Task: estimate the r²SCAN shifted to the HSE06 gap result for Eu2MgWO6 [I4/m].
Answer: ordinary refractive index at 589 nm 1.21 and real part of the refractive index for E ∥ c at 589 nm 1.12

Task: estimate the r²SCAN+rVV10 with HSE06 band edges result for a Fm-3m YP(100)/I-42d CuInTe2(001) stack (remark: this method failed a lab check: a barrier's change between two metals on one substrate).
Answer: Schottky barrier Φ_n 0.72 eV and Schottky barrier Φ_p 0.11 eV

Q: What does r²SCAN+rVV10 give for SrInAs [P3m1]?
A: The energy above the convex hull is 97 meV/atom, the E_coh per atom is 3.41 eV per atom and the crystallographic density D_x is 5.18 g/cc.

Task: estimate the HSE06 + spin-orbit coupling result for conduction electrons in AgBiSeS [P63mc].
Answer: thermopower at 600 K for a doping level of 1e+18 cm⁻³ -448 μV/K, thermopower at 600 K for a doping level of 1e+19 cm⁻³ -257 μV/K and thermopower at 600 K for a doping level of 1e+20 cm⁻³ -106 μV/K

Q: What does r²SCAN give for Ca2MnPt2 [Immm]?
A: The plasma frequency is 3.21 eV, the rms Fermi velocity ⟨v_F²⟩^(1/2) is 4.21 ×10⁵ m/s, the ρλ is 22.4 ×10⁻¹⁶ Ω m², the lowest plasma frequency ω_p is 2.77 eV, the largest intraband plasma frequency is 3.95 eV and the ρλ product along the best axis is 17.2 ×10⁻¹⁶ Ω m².

Q: What does r²SCAN + spin-orbit coupling give for conduction electrons in Ag2SnSe2S [Cmc21] (remark: The undoped crystal's own electrons and holes change the coefficient by 10 μV/K or more up to 10¹⁸ per cm³ at 600 K and up to 10¹⁹ at 900 K, and the second set's often at heavier doping and lower temperature too. Those values hang on the gap, and on giving electrons and holes the same relaxation time. r2SCAN usually makes a gap too narrow. HSE06 gives these bands a gap of 0.80 eV)?
A: The thermopower at 300 K for a doping level of 1e+18 cm⁻³ is -180 μV/K, the thermopower at 300 K for a doping level of 1e+19 cm⁻³ is -63 μV/K and the thermopower at 300 K for a doping level of 1e+20 cm⁻³ is -22 μV/K.

Task: estimate the LAK result for zinc-blende AlP.
Answer: longitudinal acoustic velocity (v_L) 8.46 km/s, transverse elastic wave velocity 4.94 km/s and θ_D 589 K
In experiments on it, the Debye temperature is 687 K (300 K).

Q: What does HSE06 + spin-orbit coupling give for the InAs0.25P0.75/In0.625Al0.375As interface grown on InP(001)?
A: The CBM of In0.625Al0.375As relative to InAs0.25P0.75 is 0.171 eV, the VBM of InAs0.25P0.75 relative to In0.625Al0.375As is -0.116 eV, the calculated band gap E_g of InAs0.25P0.75 is 1.094 eV and the calculated band gap E_g of In0.625Al0.375As is 1.149 eV.

Q: What does r²SCAN give for a (001)-oriented surface of stannite-type Ag2FeSnS4 (terminated by half a layer of Ag, with 2 S, pattern: 2 of 2 that end so beneath)?
A: The shift of the outer Ag atoms toward the vacuum, relative to the slab midplane is -1.18 Å.

Task: estimate the HISS result for AuLiCu2 [P4/mmm].
Answer: calculated E_gap 0.00 eV

Task: estimate the r²SCAN with HSE06 band edges result for Sr on the Bi site (SrBi) in Sr4Bi2O9 [P21/c] (2b (0.5, 0, 0), μ_i set by the competing phases the host would decompose into) (remark: further charges may be stable).
Answer: formation energy E_f of the defect with charge -1 for a Fermi level at the top of the valence band 4.55 eV, formation energy E_f of the defect with charge -2 for a Fermi level at the top of the valence band 6.50 eV and formation energy E_f of the defect with charge -3 for a Fermi level at the top of the valence band 7.00 eV

Q: What does the Bethe-Salpeter equation for an X-ray absorption spectrum (on r²SCAN's bands) give for Sr4Sn3O10 [I4/mmm]?
A: The X-ray absorption cross section at the first maximum of the oxygen K edge from the Bethe–Salpeter equation is 1.79 Mb.

Q: What does HSE06 give for SrAu2Zn2 [P4/nmm] (in the SrAu2Al2 lattice)?
A: The K_0 is 72 GPa.

Q: What does HSE06 + spin-orbit coupling give for AlAs0.875Sb0.125/In0.25Al0.5Ga0.25As0.9375Sb0.0625 on GaAs(001)?
A: The CBM of In0.25Al0.5Ga0.25As0.9375Sb0.0625 relative to AlAs0.875Sb0.125 is 0.145 eV, the VBM of AlAs0.875Sb0.125 relative to In0.25Al0.5Ga0.25As0.9375Sb0.0625 is -0.226 eV, the calculated band gap E_g of AlAs0.875Sb0.125 is 1.62 eV and the calculated band gap E_g of In0.25Al0.5Ga0.25As0.9375Sb0.0625 is 1.54 eV.

Task: estimate the PBEsol result for AlB3As4 [R3m] (at 4 GPa).
Answer: lowest optical phonon frequency at Γ (imaginary shown as negative) 61.78 cm-1

Q: What does r²SCAN give for La2SnSi2 [P4/mbm]?
A: The principal EFG component V_zz at the La site is 10.6 ×10²¹ V/m², the (V_xx − V_yy)/V_zz at the La site is 0.34, the absolute value of the nuclear quadrupole coupling constant of lanthanum is 52.9 MHz, the highest zero-field quadrupole resonance frequency of the La nuclei is 11.2 MHz, the principal EFG component V_zz at the Sn site is -23.1 ×10²¹ V/m² and the (V_xx − V_yy)/V_zz at the Sn site is 0.00.

Q: What does HSE06 give for Na3BiO4 [P2/c]?
A: The calculated smallest direct band-gap energy E_g,dir is 2.72 eV, the calculated band gap including spin-orbit coupling is 2.61 eV and the calculated smallest direct gap including spin–orbit coupling (SOC) is 2.76 eV.
Experimentally, it has a band gap of 2.61 eV (monoclinic, powder).

Task: estimate the SOGGA result for Tl2RuCl2Br4 [C2/m].
Answer: total magnetic moment per atom 0.22 μ_B/atom

Task: estimate the r²SCAN result for Sc2Mn4Ga3C3 [C2/c].
Answer: average net Bader charge per Sc atom 1.62 e, average net Bader charge per Mn atom 0.77 e, average net Bader charge per Ga atom -0.58 e and average net Bader charge per C atom -1.54 e

Task: estimate the r²SCAN result for LaCoAl4 [Pmma].
Answer: electrical resistivity at 300 K 60.0 μΩ-cm

Task: estimate the r²SCAN result for ZrRh6Ge3P [P-6m2].
Answer: calculated E_gap 0.00 eV

Q: What does HSE06 give for RePtS3Se [P3m1] (on the lattice of TaPtS3Se)?
A: The calculated E_gap is 0.00 eV.

Task: estimate the r²SCAN result for the vacancy-Si pair (VO–SiHf) in m-HfO2 (remark: some electrons of Si_Hf–v_O(-4) may be the host's own; some electrons of Si_Hf(-2) may be the host's own).
Answer: complex binding energy (Si_Hf^-2 + Va_O^-2 → (Si_Hf–Va_O)^-4, positive = bound) 1.30 eV

Q: What does r²SCAN give for Ca2PtGaO6 [P21/c]?
A: The ⟨ω_ph⟩ is 338 cm-1, the Debye temperature θ_D from the average phonon frequency is 648 K, the maximum phonon gap is 69 cm-1, the zero-point vibrational energy is 62.8 meV/atom and the isochoric specific heat capacity (298 K) is 0.445 J g⁻¹ K⁻¹.

Task: estimate the r²SCAN and r²SCAN+rVV10 result for Cu2SiTe3 [Cc].
Answer: static ε_r 15.6

Task: estimate the HSE06 + spin-orbit coupling result for p-type carriers in BaBiO(AsO4) [P-1].
Answer: thermopower at 300 K for a doping level of 1e+18 cm⁻³ 604 μV/K, thermopower at 300 K for a doping level of 1e+19 cm⁻³ 407 μV/K, thermopower at 300 K for a doping level of 1e+20 cm⁻³ 216 μV/K and thermopower at 300 K for a doping level of 1e+21 cm⁻³ 73 μV/K

Q: What does r²SCAN+rVV10 give for beta-ZnC2O4?
A: The calculated E_gap is 3.67 eV.

Q: What does rVV10 give for Ti2PS2 [R-3m] (remark: without LO-TO splitting)?
A: The maximum zone-center phonon frequency (no LO-TO splitting) is 393 cm-1.

Task: estimate the r²SCAN result for CaZrPt2Sn [I-4m2].
Answer: lowest optical phonon frequency at Γ (imaginary shown as negative) 78.76 cm-1

Task: estimate the r²SCAN result for Sc12Ni6Sn [Im-3].
Answer: density of states at the Fermi level with spin-orbit coupling 1.07 per eV per atom

Task: estimate the r²SCAN result for the (103) surface of PbY2O2 [I4/mmm].
Answer: electron work function 3.33 eV

Task: estimate the r²SCAN result for Ti5Si2As [I4/mcm].
Answer: volume-normalized absorption cross section of a small nanosphere in water (400–700 nm) 15 μm²/μm³ and volume-normalized absorption cross section of a small nanosphere in water (700–1350 nm) 6.2 μm²/μm³